| Crystal | Symmetry | Case | expt. | Method | Remark | Highest-frequency Γ mode without LO–TO splitting [cm^-1] |
|---|---|---|---|---|---|---|
| Ba3(BO3)(PO4) | P63mc | - | - | r²SCAN | without LO-TO splitting | 1196 |
| NbSi5CGe5 | #156 | - | - | PET-OMat-S (machine-learned potential) | without LO-TO splitting | 716 |
| CsPbTlCl6 | P312 | -1% biaxial strain in the (11-20) plane | - | GGA-PBEsol | without LO-TO splitting | 237 |
| RuIrO4 | #109 | - | - | r²SCAN | without LO-TO splitting | 735 |
| MgCdS2 | R3m | - | - | r²SCAN | without LO-TO splitting | 340 |
| Ta2HfC2Si | #107 | - | - | HSE06 | without LO-TO splitting | 645 |
| Sc2H2ClBr3 | #156 | - | - | rVV10 | without LO-TO splitting | 1070 |
| SrCaFe4Ge4 | Cmmm | - | - | r²SCAN | without LO-TO splitting | 269 |
| MoGe | #221 | - | - | LDA | without LO-TO splitting | 206 |
| La2MgTiO6 | #14 | - | highest zone-centre phonon 722.2 cm⁻¹ (powder, Raman) | r²SCAN | without LO-TO splitting | 711 |
| AgAlO2 | P63/mmc | +1.12% shear strain between [11-20] and [0001] | unstrained AgAlO2 (3-layer polytype, R-3m): highest zone-centre phonon 711 cm⁻¹ (powder, Raman) | r²SCAN | without LO-TO splitting | 807 |
| Y2Ag2SeS3 | #8 | - | - | r²SCAN | without LO-TO splitting | 307 |
| Fr2TlInI6 | #225 | - | - | r²SCAN | without LO-TO splitting | 127 |
| Ba2CrO4 | I4/mmm | on the lattice of Ba2MoO4 | - | GGA-PBEsol | without LO-TO splitting | 467 |
| ordered Sn0.25Ge0.75 | #122 | - | - | GGA-PBEsol | without LO-TO splitting | 270 |
| HfNbSi2As2 | P4mm | - | - | GGA-PBEsol | without LO-TO splitting | 390 |